[r²SCAN+rVV10 with HSE06 band edges] triclinic potassium aluminum arsenide K₃AlAs₂ [P1̄, triclinic], substitutional vanadium on the aluminum site, Wyckoff position 2i (0.17, 0.11, 0.51): transition level above valence band (+2/+1) = 0.34 eV, transition level below conduction band (+2/+1) = 0.81 eV, transition level above valence band (+1/0) = 0.88 eV, transition level below conduction band (+1/0) = 0.27 eV
[HSE06+SOC] monoclinic Ag₂GeS₃ [Cc, monoclinic]: undoped conductivity over relaxation time (best conducting, 900 K) = 0.00076 ×10¹⁸ per Ω m s, undoped conductivity over relaxation time (second, 900 K) = 0.00055 ×10¹⁸ per Ω m s, undoped conductivity over relaxation time (third, 900 K) = 0.00050 ×10¹⁸ per Ω m s
[DFT (LDA)] cubic Ti-Pd-Zn compound TiPdZn₂ [F4̄3m, cubic]: density of states within about 0.2 eV of the Fermi level = 0.475 states/eV per atom, mean Fermi velocity = 3.092 10⁵ m/s
[r²SCAN+rVV10] silver indium oxide (011̄2)/ScAl₃C₃(101̄4): work of separation = 2.96 J/m², shortest distance across = 1.79 Å, interface dipole = -0.796 eV
[r²SCAN+U shifted to the HSE06 gap] monoclinic LiCoP₂O₇ [P2₁, monoclinic]: onset of direct absorption at 1 per μm = 2.90 eV, calculated onset above band gap = 0.00 eV, onset of direct absorption at 10 per μm = 2.92 eV, direct absorption at 589 nm = 0.00 per μm, efficiency of an ideal solar cell 0.5 μm thick by direct absorption = 5.8 %
[DFT-HSE06] (101̄0)-oriented rhombohedral manganese platinum fluoride MnPtF₆ surface [R3̄, rhombohedral], 6.0 Å thick film (remark: not the ground state): surface ionization energy = 8.4 eV
[r²SCAN+rVV10] rhombohedral Bi₄Te₃S₃ [R3m, rhombohedral]: calculated least direct gap = 0.54 eV, calculated band gap with spin-orbit coupling = 0.00 eV [expt.: Bi2Te1.5S1.5 (alloy, R-3m): band gap = 0.2 eV (ARPES at 10-80 K)]
[r²SCAN+U] YNiO3 [Pnma], neutral Y vacancy, Y-rich: unrelaxed formation energy = 14.37 eV, change of net moment = -3 μB
[HISS] trigonal SrInGeH [P3m1, trigonal]: bulk modulus = 46 GPa
[r²SCAN+SOC] cubic nickel palladium selenide Ni₂PdSe₄ [Fd3̄m, cubic]: orbital moments (spins along a, Ni) = 0.010 μB, orbital moments (spins along a, Pd) = 0.006 μB
[DFT-PBEsol] monoclinic Fe-Co-Pd compound FeCo₄Pd₈ [C2/m, monoclinic], P = 8 GPa: volume = 13 Å³ per atom
[r²SCAN+U] perovskite SrUO₃: elastic constant (C11) = 208 GPa, elastic constant (C12) = 87.7 GPa, elastic constant (C13) = 89.8 GPa, elastic constant (C22) = 190 GPa, elastic constant (C23) = 86.4 GPa, elastic constant (C33) = 193 GPa
[DFT-r2SCAN] Hf6RuN [P-1]: states at Fermi level with spin-orbit coupling = 0.45 per eV per atom, cohesive energy with spin-orbit coupling = 6.53 eV/atom
[DFT-r2SCAN] Nb5RhIr4 [P4/mmm]: states at the Fermi level = 0.77 per eV per atom
[DFT-r2SCAN] ScRhIn [P-62m]: permittivity at 633 nm (ε1) = 5.6, permittivity at 633 nm (ε2) = 17
[DFT-HSE06] cubic Pt-Ag compound Pt₇Ag [Fm3̄m, cubic], with the lattice vectors of Pt₇Ni: lowest optical phonon at the zone centre (negative if imaginary) = 94.41 cm⁻¹
[DFT-r2SCAN] rhombohedral copper chromium telluride Cu₃Cr₃Te₈ [R3̄m, rhombohedral]: bulk modulus = 61 GPa
[HSE06+SOC] cadmium sulfide/Zn₀.₉₃₇₅Mg₀.₀₆₂₅Se₀.₅Te₀.₅ heterostructure, pseudomorphic on InP(001): electron barrier from the first layer into the second = 0.942 eV, hole barrier from the first layer into the second = -1.053 eV, calculated first layer's gap = 2.092 eV, calculated second layer's gap = 1.982 eV
[DFT-HSE06] cubic rubidium barium mercury arsenide RbBaHgAs [F4̄3m, cubic]: calculated band gap = 1.1 eV
[DFT-r2SCAN] trigonal BaAl₂GeSi [P3m1, trigonal]: field gradient Vzz (Ba) = -6.01 ×10²¹ V/m², field gradient's asymmetry (Ba) = 0.00, quadrupole coupling size (Ba) = 34.3 MHz, highest NQR line (Ba) = 17.2 MHz, field gradient Vzz (Ge) = -0.29 ×10²¹ V/m², field gradient's asymmetry (Ge) = 0.00
[DFT-r2SCAN] tetragonal Ba-Zn-Sn compound BaZn₂Sn₂ [P4/nmm, tetragonal]: absorption of a small sphere in water (400 to 700 nm) = 11 μm²/μm³, absorption of a small sphere in water (700 to 1350 nm) = 6.1 μm²/μm³
[DFT-HSE06] monoclinic strontium gadolinium osmium oxide Sr₂GdOsO₆ [P2₁/c, monoclinic]: calculated least direct gap = 2.15 eV
[DFT-r2SCAN] tetragonal Sc-Co compound Sc₂Co [I4/mmm, tetragonal]: wavelength (dip in reflectance) = 420 nm, reflectance (dip in reflectance) = 42 %
[DFT-r2SCAN] rhombohedral Sr-Ca-Zn compound SrCaZn₂ [R3m, rhombohedral]: elastic constant (C11) = 51.3 GPa, elastic constant (C12) = 19.2 GPa, elastic constant (C13) = 13.2 GPa, elastic constant (C33) = 23.5 GPa, elastic constant (C44) = 8.1 GPa, elastic constant (C14) = 4.2 GPa